Simulation summary

crystal  symmetry  case  functional  remark  result  experiment
NiCu₆S₇  R3, #146  -  DFT-r2SCAN  -  largest atomic moment 0.86 μB; magnetisation 0.04 T; size of the spin polarisation at Fermi level 12 %; lead of parallel spins over the best other order 7 meV per magnetic atom  -
SrGa2SiS6  P1  -  DFT-r2SCAN  -  electronic permittivity 5.20  -
tetragonal scheelite BiVO4  I41/a  -  DFT-r2SCAN  -  static dielectric constant 74.7  BiVO4 (C2/c): static permittivity = 68 (polycrystal, microwave measurement at 5 GHz)
Ta₃MgC₄  R3̄m, #166  -  DFT-r2SCAN  -  density 11.28 g/cm³; cohesive energy 7.43 eV/atom; states at Fermi level 0.255 per eV per atom  -
YMn8Ga4  I-4m2  -  DFT-r2SCAN  -  density 6.47 g/cm³; cohesive energy 3.36 eV/atom; states at Fermi level 1.02 per eV per atom  -
Rb2KCdCl5  Pmm2  -  r2SCAN+rVV10  -  formation energy -1.99 eV per atom  -
Mg4Fe3O7  R3  -  r2SCAN+rVV10  -  volume 9.4 Å³ per atom  -
SnTa₆Sb  Pm3̄, #200  -  vdW-DF-cx  doubtful: it includes the strain energy of another functional's geometry  energy of mixing from Ta3Sb and Ta3Sn in the Pm-3n structure -4.409 meV/atom  -
Ba₂N (dibarium nitride)  R3̄m, #166  (0001) in-plane biaxial strain of +2%  SevenNet-l3i5 (machine-learned potential)  -  lowest optical phonon at the zone centre (negative if imaginary) 51.03 cm⁻¹  -
Hf₂GeO₆  P3̄m1, #164  -  DFT-PBEsol  -  mean electronic relative permittivity 5.860; long-wavelength refractive index (mean over directions) 2.421; birefringence (extraordinary less ordinary index) -0.054  -
Nb₉O₂₅P  C2, #5  -  DFT-r2SCAN  -  static dielectric constant 39.5  -
Bi₄RuI₂  I4/m, #87  -  r2SCAN+rVV10  -  magnetic moment 0.00 μB per atom  -
Sn₂GaLi₅  I4̄2d, #122  -  DFT-r2SCAN  -  formation energy -0.39 eV per atom  -
Al5As4Sb  R3m  -  PET-OMAD-S (machine-learned potential)  -  lowest optical phonon at the zone centre (negative if imaginary) 41.85 cm⁻¹  -
MoO2F  P4/mmm  -  r2SCAN+rVV10  -  formation energy -2.27 eV per atom  -
IrRu₂Nb  P4/mmm, #123  -  PET-MAD-S 1.6 (machine-learned potential)  -  lowest optical phonon at the zone centre (negative if imaginary) 119.7 cm⁻¹  -
AuI2Br  C2/m  -  r2SCAN+rVV10  -  volume 37.9 Å³ per atom  -
Al₂₈Ga₂₀N₄₈ doped with tin and strained to +1%  -  -  HSE (32% exact exchange) with Kumagai-Oba charge correction  -  (+/−) depth 0.304 eV; correlation energy U -0.215 eV  -
HfAuTlSe₃  Cmcm, #63  -  DFT-r2SCAN  -  density 8.65 g/cm³; energy above competing phases 91 meV/atom; cohesive energy 4.10 eV/atom  -
ordered Cs₀.₅Li₀.₅F  Fd3̄m, #227  -  DFT-HSE06  -  calculated least direct gap 7.80 eV; density 4.07 g/cm³; energy above competing phases 102 meV/atom  -
Y3Mg2N4Cl  R-3m  -  DD-r2SCANH with spin-orbit coupling  -  calculated band gap 2.19 eV  -
ordered AlAs₀.₂₅Sb₀.₇₅  P4̄m2, #115  -  DFT (LDA)  -  electron effective mass 0.15 electron masses  -
NbOS  -  sheet, two layers, turned 180°, O over a hollow  DFT-r2SCAN  -  density of states within about 0.2 eV of the Fermi level 1.190 states/eV per atom  -
cubic FeBaO₃  Pm3̄m, #221  -  r2SCAN+U  -  density 6.44 g/cm³; energy above competing phases 47 meV/atom; states at Fermi level 0.17 per eV per atom  FeBaO3 (perovskite type): density = 6.303 g/cm³ (X-ray cell volume)